Calculated properties

DFT (r2SCAN) gives vanadium selenide (V$_{5}$Se$_{4}$) in I4/m, No. 87 a length of lattice vector a of 9.274 Å, a c-axis lattice parameter of 3.339 Å, a D$_{calc}$ of 6.599 g/cc, an average distance from each atom to its closest neighbor of 2.484 Å, a distance from selenium to the closest atom in its first coordination shell of 2.465 Å and a longest Se–neighbour distance in the first coordination sphere of 2.638 Å.
DFT (r2SCAN) predicts that intermetallic Rh$_{3}$PtAl$_{4}$ in Pmmm, No. 47 (under 3 GPa pressure) has a length of lattice vector a of 3.177 Å, a b of 4.098 Å, a c-axis lattice parameter of 8.193 Å, a D$_{calc}$ of 9.521 g/cc, an average distance from each atom to its closest neighbor of 2.574 Å and a distance from aluminum to the closest atom in its first coordination shell of 2.557 Å.
Experimentally, BaSi2 (P6/mmm) has a = 4.39, c = 4.83 Å (diffraction). Experimentally, BaSi2 (orthorhombic BaSi2 type, Pnma) has a density of 3.68 g/cm³. DFT (r2SCAN) predicts that barium disilicide in P6/mmm, No. 191 has a length of lattice vector a of 4.118 Å, a c-axis lattice parameter of 5.116 Å, a D$_{calc}$ of 4.277 g/cc, an average distance from each atom to its closest neighbor of 2.749 Å, a distance from barium to the closest atom in its first coordination shell of 3.492 Å and a longest Ba–neighbour distance in the first coordination sphere of 3.492 Å.
DFT (r2SCAN) gives a Re$_{Pt}$ center (10-fold site) in platinum germanide (Pt$_{3}$Ge$_{2}$) in Cmcm, No. 63 (dopant: Re, 8.33%) a length of lattice vector a of 3.478 Å, a b of 12.15 Å, a c-axis lattice parameter of 7.635 Å, a ⟨d⟩ from the doped site to its 10 NNs of 2.734 Å and a relative change in mean atomic volume of -0.352 %.
DFT-PBEsol predicts that intermetallic CoRu$_{5}$Sn$_{6}$ in C2/m, No. 12 (biaxial ε$_{∥}$ = +2.4%, (001) plane) has a length of lattice vector a of 11.13 Å, a b of 8.838 Å, a c-axis lattice parameter of 5.316 Å, a D$_{calc}$ of 9.167 g/cc, an average distance from each atom to its closest neighbor of 2.659 Å and a distance from ruthenium to the closest atom in its first coordination shell of 2.622 Å.
DFT (r2SCAN) gives MgHg5S2Te4 in P3m1 (at 6 GPa) a length of lattice vector a of 4.317 Å, a c-axis lattice parameter of 21.28 Å, a D$_{calc}$ of 7.742 g/cc, an average distance from each atom to its closest neighbor of 2.591 Å and a mean Hg-site bond distance (CN = 4) of 2.667 Å.
DFT (r2SCAN) predicts that a Sb$_{As}$ center in ordered Cs$_{1.5}$Na$_{1.5}$As in R$\bar{3}$m, No. 166 (1/8 substitution) has a length of lattice vector a of 6.768 Å, a c-axis lattice parameter of 25.16 Å, a ⟨d⟩ from the doped site to its 3 NNs of 3.015 Å and a relative change in mean atomic volume of 1.924 %.
hybrid DFT (HSE06) predicts that potassium platinum selenide (K$_{2}$Pt$_{3}$Se$_{4}$) in Fmmm, No. 69 has a length of lattice vector a of 6.550 Å, a b of 11.32 Å, a c-axis lattice parameter of 13.12 Å, a D$_{calc}$ of 6.683 g/cc, an average distance from each atom to its closest neighbor of 2.720 Å and a mean K–neighbor distance (15 nearest neighbors) of 3.759 Å.
DFT-PBEsol gives ordered SrTe$_{0.75}$S$_{0.25}$ in Pm$\bar{3}$m, No. 221 a length of lattice vector a of 6.481 Å, a D$_{calc}$ of 4.668 g/cc, an average distance from each atom to its closest neighbor of 3.241 Å, a distance from tellurium to the closest atom in its first coordination shell of 3.241 Å and a longest Te–neighbour distance in the first coordination sphere of 3.241 Å.
DFT (r2SCAN) gives Li3PSe4 in Pmn21 (at 6 GPa) a length of lattice vector a of 7.684 Å.
DFT (r2SCAN) gives intermetallic CoCu$_{3}$Al$_{4}$ in P4/mmm, No. 123 a length of lattice vector a of 2.920 Å and a c-axis lattice parameter of 11.74 Å.
In experiments on BaSe3 (P-421m), a = 7.28, c = 4.25 Å (BaS3 type, X-ray powder diffraction) and the density is 5.52 g/cm³ (BaS3 type, X-ray powder diffraction). DFT (r2SCAN) gives barium triselenide in P$\bar{4}$2$_{1}$m, No. 113 a length of lattice vector a of 7.357 Å, a c-axis lattice parameter of 4.282 Å, a D$_{calc}$ of 5.362 g/cc, an average distance from each atom to its closest neighbor of 2.630 Å, a distance from barium to the closest atom in its first coordination shell of 3.377 Å and a longest Ba–neighbour distance in the first coordination sphere of 4.282 Å.